DFT results

Al5AuCaPt (space group #44) by r2SCAN → bulk modulus K 96 GPa
La6PSe2S3 (space group C2/m) by r2SCAN+rVV10 → bulk modulus K 82 GPa
CuS4ScTc (space group #44) by r2SCAN → bulk modulus K 87 GPa
AsGaGeSr2 (space group #11) by r2SCAN+rVV10 → bulk modulus K 38 GPa
Cu5LiRb2Se6 (space group #115) by r2SCAN → bulk modulus K 50 GPa
O6Pt3Sr (space group #65) by r2SCAN → bulk modulus K 201 GPa
Mg2MoO6Sc (space group #12) by MACE-MPA-0 (machine-learned potential) → bulk modulus K 157 GPa
Ta2V3Mo (space group R-3m) by r2SCAN → bulk modulus K 223 GPa
CuHf6Te2 (space group #189) by PET-MAD-S 1.6 (machine-learned potential) → bulk modulus K 123 GPa
TlIn3S3 (space group Pnnm) by r2SCAN → bulk modulus K 31 GPa
BN (space group #216) by PBEsol → bulk modulus K 386 GPa [expt.: bulk modulus 400 GPa (cubic)]
Na2Mg(CO3)2 (space group R-3) by PBE, Reuss's bound, as under hydrostatic pressure → bulk modulus K 58 GPa [expt.: bulk modulus 68.6 GPa (single crystal, synchrotron single-crystal XRD in a diamond-anvil cell)]